Calculated properties

compound  symmetry  case  theory  volume [Å³/atom]  lab value
GeV2O7  P21/c  -  r2SCAN+rVV10  15  -
BaReN3  Cmcm  -  r2SCAN+rVV10  16  -
pyrochlore-type scandium disilicate  -  -  r²SCAN  9  Sc2Si2O7 (C2/m): volume 11.47 Å³/atom (diffraction)
In₃Ni₂Y₃  P6̄2m  -  r²SCAN  22  -
yttrium orthoaluminate  P3m1  -  GGA-PBEsol  12  YAlO3 (P63/mmc): volume 12.34 Å³/atom (diffraction)
Na2CeNiO4  P4122  -  r2SCAN+U  12  -
La2LuNi9  R-3m  -  r²SCAN  15  -
Ba₂KOP  P4/mmm  -  HSE  28  -
Ge₆Li  Cmcm  -  PET-OMat-S (machine-learned potential)  23  -
BaNiO₄Sr  I4mm  -  r2SCAN+U  14  -
B₅Nd₂Os₃  C2  -  r²SCAN  14  -
tetragonal bismuth oxyiodide  P4/nmm  -  vdW-DF2  28  volume 24.34 Å³/atom (295 K, diffraction)
Ca₃GaZn₂  P4/mmm  -0.5% biaxial strain in the (100) plane  PET-OMAD-S (machine-learned potential)  23  -
AsMgZr₃  Pm3̄m  -  r²SCAN  25  -
Co₂PbSn₃  Fmm2  at 8 GPa  r2SCAN+SOC  17  -
C₈H₉FN₆O  P1̄  -  r2SCAN+rVV10  9  -
Ag₂CaLa  Immm  -  HSE  27  -
AgAl₅Se₈  C2  -  r²SCAN  25  -
GaPtSi  R3̄m  -  r²SCAN  17  -
TiNiSi-type LaPtSn  -  -  r²SCAN  24  volume 23.63 Å³/atom (diffraction)
Fe₂La₂RuSi₆Y  C2/m  -  HSE  18  -
magnesium germanium nitride  R3̄m  +3% biaxial strain in the (10-10) plane  N12  10  -
yttrium scandate  P6₃/mmc  -  r²SCAN  14  -
Ga₄N₆Zn₃  Pnnm  -  r²SCAN  13  -
As₆Mg₄TaV  Cm  -  PET-OMAD-S (machine-learned potential)  25  -
B₂NiY  Amm2  at 2 GPa  GGA-PBEsol  13  -
AgCaGa₂Zn₂  P3̄m1  -  r²SCAN  19  -
Br₆FrMo  C2/c  -  r2SCAN+U+rVV10  32  -
Rb4V3F10  I4/mmm  -  r2SCAN+U  16  -
CeHfK₂S₄  P2/m  -  r2SCAN+rVV10  25  -
La2Ir2Al3  C2/m  -  r²SCAN  21  -
SrMgSSe  R3m  -  SCAN+rVV10  24  -